Task: estimate the DFT-HSE06 result for O₃PbTi (P2₁/m).
Answer: theoretical min. direct gap 4.12 eV, theoretical band gap in the presence of spin-orbit coupling 3.64 eV and theoretical minimum direct band gap with spin-orbit coupling 4.08 eV

Q: What does r2SCAN+rVV10 give for LaPaTe4 (P21/m)?
A: The density of states at the Fermi energy is 0.23 per eV per atom.

Task: estimate the DFT-r2SCAN result for GeNiZr half-Heusler.
Answer: second-order elastic constant C11 269 GPa, second-order elastic constant C12 90.0 GPa and second-order elastic constant C44 87.4 GPa

Task: estimate the DFT-r2SCAN result for O₅RhSc₂ (R3̄m).
Answer: mass density 4.11 g/cm³, E_compound − E_competing phases 240 meV per atom, atomization energy per atom 5.99 eV per atom and DOS at the Fermi level 0.24 per eV per atom

Q: What does r2SCAN+rVV10 give for the tetragonal Nb₃B₂(100)/rhombohedral BaNiF₆(112̄0) interface (remark: this method failed a lab check: work of separation)?
A: The work of separation (WoS) is 4.45 J m⁻².

Q: What does r2SCAN+U+rVV10 give for Br₈CrRb₃Tl₃ (C2/m)?
A: The E_above_hull is 59 meV per atom, the mass density is 4.45 g/cm³ and the formation energy with SOC is -1.285 eV per atom.

Task: estimate the DFT-r2SCAN result for Al₂SSeTe (P1) (P1 atomic arrangement with 52% mixed pairs).
Answer: ΔH_f -0.90 eV per atom

Q: What does r2SCAN+rVV10 give for C₅H₁₁CuNO₇S (P2₁)?
A: The E_above_hull is 147 meV per atom, the atomization energy per atom is 4.40 eV per atom and the mass density is 2.09 g/cm³.

Task: estimate the DFT-PBEsol result for Co₂MgSi (Fm3̄m).
Answer: bulk elastic modulus 185 GPa

Q: What does DFT-r2SCAN give for Cd in place of Al, Ga or In at the interface of In0.5Al0.5P on In0.5Ga0.5P(001) (0.78×10¹⁴ per cm²)?
A: The dopant energy at the interface relative to that in bulk In₀.₅Ga₀.₅P is 0.04 eV and the dopant energy at the interface relative to that in bulk In₀.₅Al₀.₅P is -0.14 eV.

Q: What does DFT-r2SCAN give for Mo₄Nb₃W₂ (P3̄m1)?
A: The density of states at the Fermi energy is 0.45 per eV per atom.

Task: estimate the r2SCAN+rVV10 result for B₂O₂S (R3̄c).
Answer: average volume per atom 15.2 A^3/atom

Task: estimate the DFT-r2SCAN result for K₂O₆PSb (Pnma).
Answer: average volume per atom 15.3 A^3/atom
Experiment gives it a volume of 15.32 Å³/atom (diffraction).

Q: What does DFT-r2SCAN give for Bi₂ClO₄Sm (P4/mmm)?
A: The mean longitudinal optical phonon energy is 46 meV.

Task: estimate the DFT-HSE06 result for chalcopyrite N₂SiZn.
Answer: theoretical min. direct gap 4.77 eV

Task: estimate the DFT-r2SCAN result for CmCr₂B₆ (Immm).
Answer: ρλ product along the least favorable axis 16.0 ×10⁻¹⁶ Ω m² and charge-current spin polarization P_j 29 %